{"formula": "Pt₂K₄Te₃Se", "sg": "Cm", "case": "(100) plane strained biaxially by -0.8%", "xc": "DFT-r2SCAN", "a [Å]": 8.807, "unit-cell parameter b [Å]": 10.11, "unit-cell parameter c [Å]": 7.796, "D_calc [g/cm³]": 5.394, "nearest-neighbor distance averaged over all atoms [Å]": 2.915, "smallest first-neighbour distance of platinum [Å]": 2.518}
{"formula": "Cu₆AgCo", "sg": "P4/mmm", "xc": "DFT-r2SCAN", "a [Å]": 3.671, "unit-cell parameter c [Å]": 7.263}
{"formula": "MoAu4", "sg": "C2/m", "xc": "DFT-PBEsol", "a [Å]": 9.014, "unit-cell parameter b [Å]": 4.088, "unit-cell parameter c [Å]": 6.360, "D_calc [g/cm³]": 17.62, "nearest-neighbor distance averaged over all atoms [Å]": 2.821, "conventional-cell β [degrees]": 134.7}
{"formula": "Laves phase CsBi2", "sg": "Fd-3m", "xc": "B3LYP", "a [Å]": 10.012, "observed": "a = 9.76 Å (C15 Cu2Mg type)"}
{"formula": "MnBr2", "sg": "P-3m1", "xc": "BEEF-vdW", "a [Å]": 3.933, "unit-cell parameter c [Å]": 6.617, "observed": "a = 3.868 Å (CdI2 type)"}
{"formula": "CuAu-type InCuS₂", "xc": "DFT-HSE06", "a [Å]": 3.949, "unit-cell parameter c [Å]": 5.523, "D_calc [g/cm³]": 4.676, "nearest-neighbor distance averaged over all atoms [Å]": 2.377, "smallest first-neighbour distance of copper [Å]": 2.343, "maximum first-shell bond length around copper [Å]": 2.343, "observed": "a = 3.932, c = 5.498 Å (single crystal, single-crystal X-ray diffraction); InCuS2 (chalcopyrite, I-42d): density 4.75 g/cm³"}
{"formula": "B1 SrO", "xc": "DFT-PBE", "a [Å]": 5.195, "observed": "a = 5.156 Å (cubic)"}
{"formula": "palmierite-type Nb₂Ba₃O₈", "xc": "DFT-r2SCAN", "a [Å]": 6.062, "unit-cell parameter c [Å]": 21.36, "D_calc [g/cm³]": 5.319, "nearest-neighbor distance averaged over all atoms [Å]": 2.030, "mean bond length at the Nb site for 4-fold coordination [Å]": 1.848, "observed": "a = 6.048, c = 21.289 Å (diffraction)"}
{"formula": "LiGeBiTe3", "sg": "P3m1", "xc": "DFT-r2SCAN", "a [Å]": 4.319, "unit-cell parameter c [Å]": 10.79}
{"formula": "ZnBi₂B₂O₇", "sg": "Pba2", "xc": "SCAN", "a [Å]": 10.808, "unit-cell parameter b [Å]": 10.977, "unit-cell parameter c [Å]": 4.894, "observed": "a = 10.823, b = 11.016, c = 4.884 Å (293 K, diffraction, on the paper's own axes)"}
{"formula": "Os", "sg": "P6₃/mmc", "xc": "DFT-r2SCAN", "a [Å]": 2.738, "unit-cell parameter c [Å]": 4.316, "observed": "a = 2.735, c = 4.319 Å (hcp, 298 K)"}
{"formula": "NbPd2", "sg": "Immm", "xc": "DFT-r2SCAN", "a [Å]": 2.832, "unit-cell parameter b [Å]": 3.924, "unit-cell parameter c [Å]": 8.413, "D_calc [g/cm³]": 10.86, "nearest-neighbor distance averaged over all atoms [Å]": 2.795, "smallest first-neighbour distance of palladium [Å]": 2.795}
{"formula": "CoPtO₂ delafossite", "xc": "DFT-r2SCAN", "a [Å]": 2.825, "unit-cell parameter c [Å]": 17.85, "D_calc [g/cm³]": 11.55, "nearest-neighbor distance averaged over all atoms [Å]": 1.924, "mean bond length at the Pt site for 2-fold coordination [Å]": 2.003, "observed": "a = 2.82, c = 17.8 Å (delafossite)"}
{"formula": "half-Heusler CoZrSb", "xc": "r2SCANh", "a [Å]": 6.044, "observed": "a = 6.068 Å (MgAgAs type (half-Heusler))"}
{"formula": "YTe3", "sg": "Cmcm", "xc": "vdW-DF-cx", "a [Å]": 4.297, "unit-cell parameter b [Å]": 25.334, "unit-cell parameter c [Å]": 4.304}
{"formula": "Ag4Au2TaNbS8", "sg": "P-4m2", "xc": "DFT-r2SCAN", "a [Å]": 8.613, "unit-cell parameter c [Å]": 5.880, "D_calc [g/cm³]": 5.162, "nearest-neighbor distance averaged over all atoms [Å]": 2.412, "mean bond length at the S site for 4-fold coordination [Å]": 2.484}
{"formula": "GaAl3N3P", "sg": "Amm2", "xc": "DFT-PBEsol", "a [Å]": 3.294, "unit-cell parameter b [Å]": 6.708, "unit-cell parameter c [Å]": 9.232, "D_calc [g/cm³]": 3.642, "nearest-neighbor distance averaged over all atoms [Å]": 1.984}
{"formula": "Al₅N₂P₂As", "sg": "R3m", "case": "-1% [1-100] uniaxial strain", "xc": "DFT-r2SCAN", "a [Å]": 3.563, "unit-cell parameter c [Å]": 44.70, "D_calc [g/cm³]": 3.018, "nearest-neighbor distance averaged over all atoms [Å]": 2.110, "smallest first-neighbour distance of phosphorus [Å]": 2.269, "maximum first-shell bond length around phosphorus [Å]": 2.343}
{"formula": "B2 AlCo", "sg": "Pm-3m", "xc": "DFT-PBEsol", "a [Å]": 2.823, "D_calc [g/cm³]": 6.344, "nearest-neighbor distance averaged over all atoms [Å]": 2.444, "mean bond length at the Co site for 8-fold coordination [Å]": 2.444, "observed": "a = 2.855 Å (CsCl type), density 6.04 g/cm³"}
{"formula": "Pd₅Ti₃", "sg": "P4/mmm", "case": "(110) plane strained biaxially by -0.8%", "xc": "DFT-r2SCAN", "a [Å]": 3.273, "unit-cell parameter c [Å]": 11.36, "D_calc [g/cm³]": 9.224, "nearest-neighbor distance averaged over all atoms [Å]": 2.642, "smallest first-neighbour distance of titanium [Å]": 2.592, "maximum first-shell bond length around titanium [Å]": 3.273, "observed": "unstrained Pd5Ti3 (tetragonal tP8, P4/mmm): a = 3.263, c = 11.436 Å"}
{"formula": "Cu₄Al₃", "sg": "I4/mmm", "case": "+1% [001] uniaxial strain", "xc": "DFT-r2SCAN", "a [Å]": 3.088, "unit-cell parameter c [Å]": 18.82, "D_calc [g/cm³]": 6.203, "nearest-neighbor distance averaged over all atoms [Å]": 2.522, "smallest first-neighbour distance of aluminum [Å]": 2.496, "maximum first-shell bond length around aluminum [Å]": 3.088, "observed": "unstrained Cu4Al3 (ζ): density 5.6 g/cm³"}
{"formula": "HfCs₂F₆", "sg": "P-3m1", "xc": "r2SCAN-L", "a [Å]": 6.377, "unit-cell parameter c [Å]": 5.012, "observed": "a = 6.39, c = 5 Å (hexagonal, powder, X-ray diffraction card)"}
{"formula": "Al₂C", "sg": "P6₃/mmc", "case": "Pb substitutional on Al (PbAl), 1-in-36 replacement", "xc": "DFT-r2SCAN", "a [Å]": 3.134, "unit-cell parameter c [Å]": 9.384, "average distance from the impurity site to the 3 nearest atoms [Å]": 2.374, "volume change per atom [%]": 1.367}
{"formula": "Ni₈ZrLaB₂", "sg": "P6/mmm", "xc": "DFT-r2SCAN", "a [Å]": 4.923, "unit-cell parameter c [Å]": 6.961}